1. Cd1 Pb1 Yb1 [#189]: DFT (r2SCAN) resistivity ρ at 300 K 74.0 μΩ·cm
2. MnFeIn2O6 [Pnma]: r2SCAN+U+rVV10 K0 190 GPa
3. BiSbTeSe2 [R3m]: r2SCAN+rVV10 shear modulus G 20.6 GPa, elastic modulus (E) 51.3 GPa, Poisson's ratio σ 0.25, ρ 6.83 g/cm^3, bulk modulus B 30.6 GPa, universal anisotropy 1.6 [experiment: BiSbTeSe2 (alloy, R-3m): bulk modulus 46.5 GPa (high-pressure X-ray diffraction)]
4. Yb3Ge8 [P-1]: DFT (r2SCAN) Bader partial charge averaged over Yb sites 1.40 e, Bader partial charge averaged over Ge sites -0.53 e
5. Cd1 Se2 Zn1 [#160], Se(Cd): hybrid DFT (HSE06) (remark: further charges may be stable) ε(2+/+) − Ev 0.25 eV, Ec − ε(2+/+) 1.47 eV, ε(+/0) − Ev 0.47 eV, donor ionization energy (+/0) 1.26 eV, ε(0/2−) − Ev 1.59 eV, Ec − ε(0/2−) 0.14 eV
6. H2 Li1 Pd1 [#123]: DFT (r2SCAN) ρ 6.13 g/cm^3, cohesion energy 2.94 eV per atom, Fermi-level density of states 0.185 per eV per atom
7. Gd2 O1 S2 [#14]: r2SCAN and HSE06 total (electronic + ionic) dielectric constant 17.3
8. Cu1 Os1 Ti1 [#194]: DFT (r2SCAN) magnetization M 0.00 μB/atom
9. La₂(HPO₃)₃·2H₂O [#2]: DFT (r2SCAN) theoretical lowest direct bandgap 5.56 eV
10. Bi1 Ca5 Ga2 [#140]: DFT (r2SCAN) net spin magnetisation including spin-orbit coupling 1.81 μB per formula unit
11. TiPd12Sb3 [P4/mmm]: DFT (r2SCAN) abs. cross section per particle volume (small sphere in water, 400–700 nm) 13 μm²/μm³, abs. cross section per particle volume (small sphere in water, 700–1350 nm) 3.9 μm²/μm³
12. Ga3 Ru1 [#136], (100) facet, RuGa₂-terminated, with RuGa₂ beneath, from the bulk band edges: hybrid DFT (HSE06) E_vac − E_VBM 4.60 eV
13. Al4 Pt3 Ti1 Y2 [#115]: DFT (r2SCAN) Bader partial charge averaged over Y sites 1.75 e, Bader partial charge averaged over Ti sites 1.02 e, Bader partial charge averaged over Pt sites -3.33 e, Bader partial charge averaged over Al sites 1.37 e
14. As2 Co1 [#58]: HSE06 + SOC Seebeck coefficient at zero doping and T = 300 K -2 μV/K, Seebeck coefficient at zero doping and T = 600 K -3 μV/K, Seebeck coefficient at zero doping and T = 900 K -4 μV/K
15. Mg1 Mn1 O6 Y2 [#14]: r2SCAN+U Y root mean square displacement (1D RMSD) at 298 K 0.065 Å, Mg root mean square displacement (1D RMSD) at 298 K 0.065 Å, Mn root mean square displacement (1D RMSD) at 298 K 0.052 Å, O root mean square displacement (1D RMSD) at 298 K 0.072 Å
16. Pd1 S2 Se4 Ta2 [#12]: r2SCAN+rVV10 layer thickness d (between outermost atomic centres) 3.86 Å, centre-to-centre layer separation in the crystal 6.16 Å, shortest distance between atoms in adjacent layers 3.51 Å
17. ScRuPdSn [F-43m]: DFT (r2SCAN) shortest Ru–Sn bond length 2.79 Å, shortest Sc–Pd bond length 2.79 Å, shortest Sc–Ru bond length 2.79 Å
18. B2 S4 Sr1 [#9], Bi(S) (site 2 of 4), 1/24 substitution: MVS total spin moment per cell 1.015 μB, largest atomic spin magnetic moment 0.432 μB
19. Lu1 Nb1 S4 [#15]: SevenNet-l3i5 (machine-learned potential) formation enthalpy -1.25 eV per atom
20. HgZn4Se2Te3 [R3m], -1.2% uniaxial strain along [11-20]: PET-OMat-S+D3(BJ) (machine-learned potential) energy relative to the unstrained structure 0.633 meV atom⁻¹, axial stress under uniaxial loading (tensile positive) -0.622 GPa
21. IrGe [R-3m]: DFT (r2SCAN) (ρλ)_ab 7.335 10⁻¹⁶ Ω m², (ρλ)_c 19.25 10⁻¹⁶ Ω m²
22. Cr1 Nb2 O6 [#136]: r2SCAN+U elastic modulus c11 310 GPa, elastic modulus c12 210 GPa, elastic modulus c13 173 GPa, elastic modulus c33 412 GPa, elastic modulus c44 110 GPa, elastic modulus c66 230 GPa
23. Ba1 F1 Ge1 Sc1 [#129], same cell size and shape as BaAlGeF: hybrid DFT (HSE06) (remark: doubtful) theoretical electronic band gap 0.26 eV
24. Ir2 O12 S3 [#148]: DFT (r2SCAN) B/G 1.96, longitudinal acoustic velocity 5.03 km/s, sound velocity vT (shear mode) 2.77 km/s, average sound speed v_avg 3.09 km/s, Debye temperature 396 K, amorphous limit of the lattice thermal conductivity 1.1 W/(m K)
25. Br6 Ca1 Cs2 Sr1 [#225]: r2SCAN+rVV10 energy above the ground-state hull 22 meV atom⁻¹, cohesion energy 3.72 eV per atom, ρ 3.75 g/cm^3
26. Ag1 Br6 Sb1 Tl1 [#163]: r2SCAN+rVV10 plasma frequency ωp 1.44 eV, Fermi velocity vF (rms) 2.27 ×10⁵ m/s, ρ0λ product 57.4 ×10⁻¹⁶ Ω m², minimum plasma energy ħω_p 1.25 eV, Drude plasma energy (maximum over directions) 1.77 eV, product of resistivity and electron mean free path along the most favourable axis 40.3 ×10⁻¹⁶ Ω m²
27. Fe1 Ir5 [#10]: DFT (r2SCAN) magnetization M 0.00 μB/atom
28. I3 Tl1 [#62], (010) facet, 15.5-Å-thick slab: hybrid DFT (HSE06) E_vac − E_CBM 4.11 eV
29. Ca3 Pt6 Sc1 Y2 [#5]: DFT (PBEsol) formation enthalpy -0.98 eV per atom
30. C14H14F6N2O6S2 [P-1]: r2SCAN+rVV10 shifted to the HSE06 gap direct-transition absorption onset at α = 1 × 10⁴ cm⁻¹ 4.05 eV, theoretical blueshift of the absorption onset from the bandgap 0.06 eV, coefficient of direct absorption for 589 nm light 0.00 per μm, maximum theoretical PV efficiency for a 0.5-micrometer-thick absorber (direct absorption only) 0.0 %
31. CaIn2Bi2 [P63/mmc]: hybrid DFT (HSE06) (remark: doubtful: it includes the strain energy of another functional's geometry) formation enthalpy -0.39 eV per atom
32. ScV4Ru5 [P4/mmm]: DFT (r2SCAN) (remark: metallic, and in good metals electrons carry most of the heat) B/G 2.32, longitudinal acoustic velocity 6.27 km/s, sound velocity vT (shear mode) 3.28 km/s, average sound speed v_avg 3.67 km/s, Debye temperature 454 K, amorphous limit of the lattice thermal conductivity 1.2 W/(m K)